DFT results

orthorhombic Sr5(BO3)3Br (C222_1); r²SCAN; theoretical band gap: 4.62 eV
IrAg2Zn8 (Immm); HISS; theoretical band gap: 0.00 eV
monoclinic Cs3Ac2NpSe6 (C2/m); HSE; theoretical band gap: 2.29 eV
rhombohedral NaBO2 (R-3c); r²SCAN; theoretical band gap: 4.95 eV
rhombohedral Ba3Sb2O8 (R-3m), at the lattice parameters of Ba3As2O8; r²SCAN+D3(BJ); theoretical band gap: 3.80 eV
CsGeSbI6 (P312), at 4 GPa; LAK; theoretical band gap: 2.26 eV
tetragonal TbBi2O4Br (P4/mmm); HSE (remark: 4f levels left out); theoretical band gap: 2.27 eV
2H-MoSSe (P63mc); rev-vdW-DF2; theoretical band gap: 0.76 eV [measured: MoSSe (P3m1): band gap 1.96 eV (film, 1 layer, 13 K, scanning tunnelling spectroscopy)]
triclinic NaTlCo2Cl8 (P-1); r²SCAN+U+rVV10; theoretical band gap: 1.33 eV
orthorhombic YMo2SiC (Cmcm); r²SCAN; theoretical band gap: 0.00 eV
tetragonal Al5SiS4 (I4/m), at 12 GPa; HSE; theoretical band gap: 0.00 eV
AgAl5S8 (F-43m); HSE; theoretical band gap: 2.39 eV
hexagonal CrIr5 (P-62m); HSE; theoretical band gap: 0.00 eV
Hf2PdPtSn2 (Pm); HSE; theoretical band gap: 0.77 eV
cubic Sr2P (Fd-3m); GGA-PBEsol; theoretical band gap: 0.00 eV
cubic SiCl4 (I-43m), at 2 GPa; r²SCAN0; theoretical band gap: 8.30 eV